Crystal & Space group & Case & Theory & Remark & Result & measured \\
\hline
Hf2ON2 & I4/mmm & O vacancy & r2SCAN with HSE06 band edges & further charges may be stable & zero phonon line (hole capture at charge 0) 1.60 eV; relaxation energy (hole capture at charge 0) 0.35 eV; mean phonon energy (hole capture at charge 0) 65 meV; lower bound on the Huang Rhys factor (hole capture at charge 0) 5.4; classical barrier to nonradiative capture (hole capture at charge 0) 1.11 eV; emission peak if radiative (hole capture at charge 0) 1.25 eV & - \\
K3NaCu2F9 & P-3m1, no. 164 & - & r2SCAN shifted to the HSE06 gap & - & onset of direct absorption at 10 per μm 1.08 eV & - \\
WPt14Cu & P4/mmm & - & DFT (r2SCAN) & - & electrons per atom (filled shells, W 5d) 4.7; band centre from the Fermi level (filled shells, W 5d) -4.00 eV; electrons per atom (filled shells, Pt 5d) 8.9; band centre from the Fermi level (filled shells, Pt 5d) -3.52 eV; electrons per atom (filled shells, Cu 3d) 9.7; band centre from the Fermi level (filled shells, Cu 3d) -2.20 eV & - \\
Hf5ZrZn4 & P4/mmm, no. 123 & - & DFT (r2SCAN) & - & mean Bader charge (Hf) 0.77 e; mean Bader charge (Zr) 0.54 e; mean Bader charge (Zn) -1.09 e & - \\
CrNi6Sn & P4/mmm, no. 123 & +1% uniaxial strain along [001] & DFT (LDA) & - & density of states within about 0.2 eV of the Fermi level 0.929 states/eV per atom; spin polarisation near the Fermi level 61.71 %; largest spin moment on one atom 1.452 μB & - \\
Cs2NaZnF6 & Fm-3m, no. 225 & - & hybrid DFT (HSE06) & - & lowest optical phonon at the zone centre (negative if imaginary) -243.6 cm⁻¹ & - \\
YSc5Ir6 & Cmmm, no. 65 & - & DFT (r2SCAN) & - & volume 17.1 Å³ per atom & - \\
Ge(SeO3)2 & P21/c & electrons & r2SCAN + spin-orbit coupling & - & highest power factor over relaxation time (300 K) 4.5 ×10¹⁰ W/(m K² s); highest power factor over relaxation time (600 K) 12 ×10¹⁰ W/(m K² s); highest power factor over relaxation time (900 K) 22 ×10¹⁰ W/(m K² s) & - \\
C14H24Ag2F4O4S4 & P-1 & - & r2SCAN+rVV10 & - & volume 10.0 Å³ per atom & - \\
CeCu4Cd & F-43m, no. 216 & - & DFT (r2SCAN) & - & largest atomic moment 0.78 μB; magnetisation 0.00 T; size of the spin polarisation at Fermi level 0.00 %; lead of parallel spins over the best other order -40 meV per magnetic atom & - \\
Cd4Al6MoO16 & I-43m & Al on Cd's site & hybrid DFT (HSE06) & - & transition level above valence band (+1/0) 4.59 eV; transition level below conduction band (+1/0) 0.16 eV & - \\
CsGdCdSe3 & Cmcm, no. 63 & - & r2SCAN+rVV10 & - & bulk modulus 27 GPa & - \\
Pt3La on amorphous ZrO2 & - & - & DFT (r2SCAN) & a learned potential made the glass & work function of the parted electrode 3.098 eV; unrelaxed work of separation 2.517 J/m² & - \\
As2Te2S & R-3m, no. 166 & P at an interstitial site (P_i) & r2SCAN+rVV10, against HSE06's band edges & relaxed again to a volume 8% larger than its try's & defect's donor level, below the conduction-band bottom 0.48 eV; defect's acceptor level, above the valence-band top 0.53 eV; defect's deepest level, from the nearer band edge 0.48 eV & - \\
V6O13 & C2/m & - & r2SCAN+U & - & volume 11.4 Å³ per atom & volume 11.49 Å³/atom (diffraction) \\
Zr4Ta4TeSe3 & I4mm & - & r2SCAN+D3(BJ) & - & density of states within about 0.4 eV of the Fermi level 0.568 states/eV per atom; shear modulus (Hill average) 51.40 GPa; Young's modulus (Hill average) 125.7 GPa; elastic constant C11 270.6 GPa; elastic constant C13 36.80 GPa; elastic constant C33 67.53 GPa & - \\
CuNbGe & I4/mmm, no. 139 & - & PET-OMat-S (machine-learned potential) & without LO-TO splitting & top optical phonon 262 cm⁻¹ & - \\
cubic LaGaO3 & - & - & vdW-DF-C09 & doubtful & hole mass (harmonic mean over directions) 0.940 m_e & - \\
zinc blende CuCl & F-43m, no. 216 & - & the RPA on formation and cohesion (on r2SCAN's orbitals) & - & formation energy by the RPA -0.63 eV per atom; cohesive energy by the RPA 2.84 eV per atom & formation enthalpy -32.6 kcal/mol, or -0.707 eV/atom (298 K), cohesive energy 143 kcal/mol (four-coordinate structure) \\
W4MoReO16F2 & C2/m & - & DFT (r2SCAN) & - & density 6.59 g/cm³; energy above competing phases 0 meV/atom; cohesive energy 6.08 eV/atom; states at Fermi level 0.21 per eV per atom & - \\
KSr2PuCl8 & P2/m & - & r2SCAN+rVV10 & - & electron mass (at 3° from [10−1]) 27 m_e & - \\
layered monoclinic GeS2 & - & hole carriers & r2SCAN + spin-orbit coupling & - & highest power factor over relaxation time (300 K) 7.2 ×10¹⁰ W/(m K² s) & - \\
Tb2FeCo3(10-17) & R-3m, no. 166 & - & DFT (r2SCAN) & - & work function 3.12 eV & - \\
BaGaAs & Cm & - & r2SCAN + spin-orbit coupling & - & valence spin splitting 16 meV; valence spin splitting coefficient α 0.28 eV Å; conduction spin splitting 0.00 meV; conduction spin splitting coefficient α 0.15 eV Å & - \\